Computed values

r²SCAN+rVV10 run on glassy Si17C83 (ρ = 2.499 g/cm³) (remark: a learned potential made the glass) finished: lattice vibrational entropy at room temperature = 0.912 k_B per atom, energy of zero-point motion = 140 meV per atom
r2SCAN run on HfPd5Cu2 (space group I4/mmm) finished: hull distance = 0.0 meV per atom, cohesive energy (E_coh) = 4.85 eV per atom, N(E_F) = 0.17 per eV per atom, Sommerfeld parameter γ from the bare DOS at E_F = 3.20 mJ/(mol K²), theoretical density = 11.97 g/cm³, DFT+SOC formation energy = -0.512 eV per atom
r²SCAN+rVV10 run on Y4P2Se (space group R-3m) finished: hull distance = 41 meV per atom, cohesive energy (E_coh) = 5.58 eV per atom, N(E_F) = 0.38 per eV per atom, Sommerfeld parameter γ from the bare DOS at E_F = 6.30 mJ/(mol K²), theoretical density = 4.68 g/cm³
PBEsol+DMFT run on MgNi2TaO6 (space group R3) finished: electronic specific-heat coefficient γ = 78.83 mJ/(mol K²)
PBEsol+DMFT run on WMo2CrC4 (space group Imm2) finished: electronic specific-heat coefficient γ = 4.704 mJ/(mol K²)
PBEsol+DMFT run on CoGe2 (space group I4/mcm) finished: electronic specific-heat coefficient γ = 3.975 mJ/(mol K²)
r2SCAN run on NiPd2Pt2 (space group R-3m) finished: hull distance = 10 meV per atom, cohesive energy (E_coh) = 4.93 eV per atom, N(E_F) = 0.86 per eV per atom, Sommerfeld parameter γ from the bare DOS at E_F = 10.10 mJ/(mol K²), theoretical density = 15.21 g/cm³, DFT+SOC formation energy = -0.079 eV per atom
PBEsol+DMFT run on DyNiIn2 (space group Cmcm), (001) surface, 7.4 Å film finished: electronic specific-heat coefficient γ = 6.948 mJ/(mol K²)
PBEsol+DMFT run on Ta2W9Mo (space group P-3m1), (10-10) surface, 3.9 Å film finished: electronic specific-heat coefficient γ = 20.12 mJ/(mol K²)
PBEsol+DMFT run on ZrTi3 (space group Cmcm) finished: electronic specific-heat coefficient γ = 11.444 mJ/(mol K²)
r2SCAN run on Sr3Cu2Fe2O5S2 (space group I4/mmm) finished: heat capacity C_v at 50 K = 78 J/(mol K), heat capacity C_v at 100 K = 171 J/(mol K), heat capacity C_v at 200 K = 266 J/(mol K), heat capacity C_v at 298 K = 304 J/(mol K), heat capacity C_v at 600 K = 336 J/(mol K), heat capacity C_v at 1000 K = 344 J/(mol K)
r2SCAN run on Np2AsH2S (space group P-3m1) finished: hull distance = 11 meV per atom, cohesive energy (E_coh) = 4.45 eV per atom, N(E_F) = 0.88 per eV per atom, Sommerfeld parameter γ from the bare DOS at E_F = 12.42 mJ/(mol K²), theoretical density = 9.74 g/cm³, DFT+SOC formation energy = -1.224 eV per atom
r2SCAN run on MgCu2In (space group Fm-3m) finished: hull distance = 32 meV per atom, cohesive energy (E_coh) = 3.07 eV per atom, N(E_F) = 0.20 per eV per atom, Sommerfeld parameter γ from the bare DOS at E_F = 1.88 mJ/(mol K²), theoretical density = 7.09 g/cm³
PBEsol run on La3YP4 (space group Pm-3m) finished: α_V/3 (300 K) = 9.407 ×10⁻⁶ K⁻¹, Grüneisen coefficient at a temperature of 300 K = 1.490, heat capacity C_p at room temperature = 189.28 J/(mol K), S_298.15 = 256.80 J/(mol K)
r2SCAN run on Mn6Ga5 (space group P63/mmc) finished: hull distance = 32 meV per atom, cohesive energy (E_coh) = 3.24 eV per atom, N(E_F) = 0.48 per eV per atom, Sommerfeld parameter γ from the bare DOS at E_F = 12.4 mJ/(mol K²), theoretical density = 6.94 g/cm³
r²SCAN, harmonic run on perovskite BaZrS3 (space group Pnma), element: Ba finished: upper-to-lower edge frequency ratio of the lowest phonon band gap (r2SCAN, 1 if no gap) = 1.03, zero-point energy (ZPE) calculated with r2SCAN = 34.2 meV per atom, r²SCAN-calculated S_vib at 298 K = 162.0 J/(mol K), barium phonon band centre ω_av (r2SCAN) = 87 cm⁻¹, r²SCAN average force constant of barium = 70 N/m, RMS displacement of Ba along one axis at 0 K (r2SCAN) = 0.0401 Å; vs measured: standard entropy 173.4 J/(mol K) (powder, 298.15 K, low-temperature calorimetry)